compound & symmetry & case & experiment & functional & remark & result \\
\hline
Sr2VO(AsO4)2 & Cc & - & - & r²SCAN+U shifted to the HSE06 gap & - & long-wavelength refractive index 1.84; ion-clamped dielectric constant 3.39; RI at 589 nm 1.87; Δn (long-wavelength limit) 0.087; refractive-index anisotropy at 589 nm 0.098; reciprocal dispersive power 38 \\
ordered AuIn$_{0.5}$Ga$_{0.5}$Te$_2$ & I-42m & - & - & vdW-DF2 & - & mean atomic volume 36.4 Å^3/atom \\
Ba$_2$ZnSbBi & Cmc2$_1$ & - & - & PBEsol & - & formation energy per atom -0.79 eV per atom \\
Zr$_6$GaSn & Pm-3 & - & - & r2SCAN & metallic, and in good metals electrons carry most of the heat & B/G 1.93; v$_l$ 5.02 km/s; sound velocity v$_T$ (shear mode) 2.78 km/s; average speed of sound 3.10 km/s; θ$_{Debye}$ 331 K; amorphous limit of the lattice thermal conductivity 0.76 W/(m K) \\
Mg$_3$RuPd$_2$Ga$_3$ & P-62m & - & - & r2SCAN & - & formation energy per atom -0.49 eV per atom \\
CdCu$_3$O$_4$ & R3m & - & - & r2SCAN & - & formation energy per atom -0.62 eV per atom \\
Pd$_3$Pt$_7$ & C2/m & - & - & r2SCAN & - & G 60.1 GPa; elastic modulus (E) 166 GPa; Poisson coefficient 0.38; crystal density 18.5 g/cm3; incompressibility K 240 GPa \\
monoclinic La$_2$NiMnO$_6$ & - & - & saturation moment per atom 0.496 μB (double perovskite, ceramic, low temperature) & r2SCAN & - & net magnetization 0.50 Bohr magnetons per atom \\
2H-AgCoO2 & P63/mmc & Li on Ag's site, in the growth that favours it most & - & r²SCAN with HSE06 band edges & - & formation energy at the VBM for charge state 0 1.31 eV \\
Hg2ZnSe3 & P3m1 & - & - & Stillinger-Weber (force field) & without LO-TO splitting & ω$_{max}$(Γ) 313 cm⁻¹ \\
PdPt6Zn2 & C2/m & - & - & r2SCAN & - & Im ε$_{inter}$ at ħω = 0.5 eV 109; Im ε$_{inter}$ at ħω = 0.75 eV 63; Im ε$_{inter}$ at ħω = 1 eV 43; Im ε$_{inter}$ at ħω = 1.25 eV 32; Im ε$_{inter}$ at ħω = 1.5 eV 26; Im ε$_{inter}$ at ħω = 2 eV 18 \\
Ag3Sn2Si3P6 & I-43m & - & - & r2SCAN & - & net magnetization 0.00 Bohr magnetons per atom \\
NiCu$_5$Ge$_2$ & Pbam & - & - & r2SCAN & - & Ge quadrupolar coupling magnitude 13.2 MHz; highest-frequency Ge NQR line 2.18 MHz \\
Ti$_3$SiO$_8$ & Pm & neutral vacant O site (Va$_{\mathrm{O}}$) (site 5 of 8), 24-atom supercell, referenced to the pure elements & - & MACE-MPA-0 (machine-learned potential) & - & ΔE$_f$ 5.09 eV \\
Ga$_4$AlBN$_6$ & P3m1 & - & - & PBEsol & - & hole conductivity effective mass (directional harmonic mean) 0.578 mₑ \\
Fe$_4$O$_5$ & Cmcm & - & volume 9.94 Å³/atom (diffraction) & r2SCAN & not the ground state; doubtful & mean atomic volume 9.9 Å^3/atom \\
K$_3$CuMg$_2$Cl$_9$ & C2/m & - & - & r2SCAN & - & hole effective mass along [010] 0.94 mₑ \\
Ag$_3$VO$_4$ & Pmn2$_1$ & - & - & r2SCAN & - & energy above the convex hull 34 meV per atom; E$_{coh}$ 4.31 eV per atom; crystal density 6.08 g/cm3 \\
ZnInAl & P4/nmm & - & - & PET-OMAD-S (machine-learned potential) & - & mean atomic volume 19.0 Å^3/atom \\
ScMgCo & I4mm & - & - & r2SCAN & - & V$_{zz}$ at the Sc nucleus 1.50 ×10²¹ V/m²; electric field gradient asymmetry η at the scandium nucleus 0.00; Sc quadrupolar coupling magnitude 8.00 MHz; highest-frequency Sc NQR line 1.71 MHz; V$_{zz}$ at the Mg nucleus -0.26 ×10²¹ V/m²; electric field gradient asymmetry η at the magnesium nucleus 0.00 \\
α-quartz GeO$_2$ & - & Al–F complex (Al$_{\mathrm{Ge}}$–F$_{\mathrm{O}}$) & - & HSE06 & Al_Ge–F_O(-2) is lower with its parts further apart; shallow levels aren't counted & lowest stable q -2 e \\
ScHf$_2$ & C2/c & - & - & r2SCAN & - & G 57.1 GPa; elastic modulus (E) 141 GPa; Poisson coefficient 0.24; crystal density 9.75 g/cm3; incompressibility K 90.0 GPa; universal anisotropic index 0.01 \\
CaAcSnN$_3$ & Pmmn & 119Sn Mössbauer spectroscopy & - & r2SCAN & - & isomeric shift of Sn referred to CaSnO$_3$ or SnO$_2$ 1.03 mm/s; Sn Mössbauer ΔE$_Q$ 0.59 mm/s; V$_{zz}$ at the Sn nucleus 6.16 ×10²¹ V/m²; electric field gradient asymmetry η at the tin nucleus 0.99 \\
AlBNP & P3m1 & -2% uniaxial strain parallel to [1-100] & - & r2SCAN & - & lowest Γ-point phonon frequency excluding acoustic modes (imaginary reported as negative) 192.9 cm⁻¹; average κ$_L$ at 300 K 227.6 W/(m K); κ$_L$ perpendicular to c at 300 K 268.4 W/(m K); κ$_L$ along the c axis at 300 K 145.8 W/(m K); isotropic average of the lattice thermal conductivity tensor at 300 K in the absence of isotopic disorder 233.6 W/(m K) \\
Ba$_2$AgCuS$_2$F$_2$ & P-4m2 & holes in the valence band & - & HSE06 + spin-orbit coupling & - & Seebeck coefficient (1e+18 cm⁻³ doping, 300 K) 634 μV K⁻¹; Seebeck coefficient (1e+19 cm⁻³ doping, 300 K) 435 μV K⁻¹; Seebeck coefficient (1e+20 cm⁻³ doping, 300 K) 237 μV K⁻¹; Seebeck coefficient (1e+21 cm⁻³ doping, 300 K) 57 μV K⁻¹ \\
CuZn$_2$GaS$_4$ & I-42m & - & - & r²SCAN+rVV10 & - & compression modulus 85 GPa \\
ErIrSi & Pnma & - & - & r2SCAN & - & Er 5d projected DOS at the Fermi level (states/eV per Er atom) 0.35; Ir 5d projected DOS at the Fermi level (states/eV per Ir atom) 0.28; Si 3p projected DOS at the Fermi level (states/eV per Si atom) 0.20 \\
Cu$_5$AuZn$_2$ & Pbam & - & - & r2SCAN & - & avg. Bader vol. (Cu) 12.0 Å³; avg. Bader vol. (Au) 18.7 Å³; avg. Bader vol. (Zn) 11.6 Å³ \\
UNiSn$_2$ & P4/nmm & - & - & PBEsol & not the ground state & compression modulus 93 GPa \\
Ca$_2$NiAgC & P4/mmm & neutral C-on-Ni antisite (C$_{\mathrm{Ni}}$), 30-atom supercell, referenced to the pure elements & - & HSE06 & doubtful: it includes the strain energy of another functional's geometry & ΔE$_f$ 0.58 eV \\
Tl$_2$Sn$_2$S$_5$ & C2/c & - & - & r²SCAN+rVV10 and r²SCAN & - & strongest IR peak position 219 cm⁻¹; intensity of the strongest IR band 615 km/mol; infrared intensity sum 3602 km/mol; highest infrared-active longitudinal optical mode frequency 350 cm⁻¹ \\
Ra2Mg3H10 & C2/m & - & - & r2SCAN & - & energy above the convex hull 0.0 meV per atom; E$_{coh}$ 2.53 eV per atom; crystal density 4.41 g/cm3; formation energy with SOC -0.431 eV per atom \\